MnPd6Sb (P4/mmm)
functional: GGA-PBEsol
electrical resistivity along the a axis at 300 K: 25 micro-ohm cm
ρb(300 K): 30 micro-ohm cm
resistivity ρc at T = 300 K: 33 micro-ohm cm

tetragonal KCu4Se3 (P4/mmm)
functional: r²SCAN
electrical resistivity along the a axis at 300 K: 60 micro-ohm cm
resistivity ρc at T = 300 K: 270 micro-ohm cm
experiment: resistivity = 180 μΩ cm (single crystal, 300 K, dc four-probe)

eta-diiron carbide
functional: GGA-PBEsol
electrical resistivity along the a axis at 300 K: 19 micro-ohm cm
ρb(300 K): 17 micro-ohm cm
resistivity ρc at T = 300 K: 38 micro-ohm cm

hexagonal WCo3 (P-6m2)
functional: GGA-PBEsol
electrical resistivity along the a axis at 300 K: 22 micro-ohm cm
resistivity ρc at T = 300 K: 140 micro-ohm cm

orthorhombic SmIrIn2 (Cmcm)
functional: r²SCAN
electrical resistivity along the a axis at 300 K: 34 micro-ohm cm
ρb(300 K): 45 micro-ohm cm
resistivity ρc at T = 300 K: 30 micro-ohm cm

Ba5Al5Sn (P-6m2)
functional: PBEsol with spin–orbit coupling
electrical resistivity along the a axis at 300 K: 88 micro-ohm cm
resistivity ρc at T = 300 K: 83 micro-ohm cm

orthorhombic TaW (Cmmm)
functional: PBEsol with spin–orbit coupling
electrical resistivity along the a axis at 300 K: 7.0 micro-ohm cm
ρb(300 K): 6.9 micro-ohm cm
resistivity ρc at T = 300 K: 6.9 micro-ohm cm

hexagonal Ta4GaC3 (P63/mmc)
functional: r²SCAN
electrical resistivity along the a axis at 300 K: 30 micro-ohm cm
resistivity ρc at T = 300 K: 43 micro-ohm cm

Mn3RhN antiperovskite
functional: GGA-PBEsol
electrical resistivity along the a axis at 300 K: 34 micro-ohm cm
resistivity ρc at T = 300 K: 84 micro-ohm cm

Sr3Mg6In5 (Immm)
functional: r²SCAN
electrical resistivity along the a axis at 300 K: 38 micro-ohm cm
ρb(300 K): 40 micro-ohm cm
resistivity ρc at T = 300 K: 110 micro-ohm cm

hexagonal Mg3Pd (P63cm)
functional: r²SCAN
electrical resistivity along the a axis at 300 K: 13 micro-ohm cm
resistivity ρc at T = 300 K: 13 micro-ohm cm

tetragonal SrNi2Ge2 (I4/mmm)
functional: r²SCAN
electrical resistivity along the a axis at 300 K: 38 micro-ohm cm
resistivity ρc at T = 300 K: 40 micro-ohm cm

hexagonal SrZnSi (P63/mmc)
functional: r²SCAN
electrical resistivity along the a axis at 300 K: 55 micro-ohm cm
resistivity ρc at T = 300 K: 240 micro-ohm cm

hexagonal Y2RhSi3 (P63/mmc)
functional: r²SCAN
electrical resistivity along the a axis at 300 K: 34 micro-ohm cm
resistivity ρc at T = 300 K: 39 micro-ohm cm

hexagonal LuAgSn (P-62m)
functional: r²SCAN
electrical resistivity along the a axis at 300 K: 68 micro-ohm cm
resistivity ρc at T = 300 K: 27 micro-ohm cm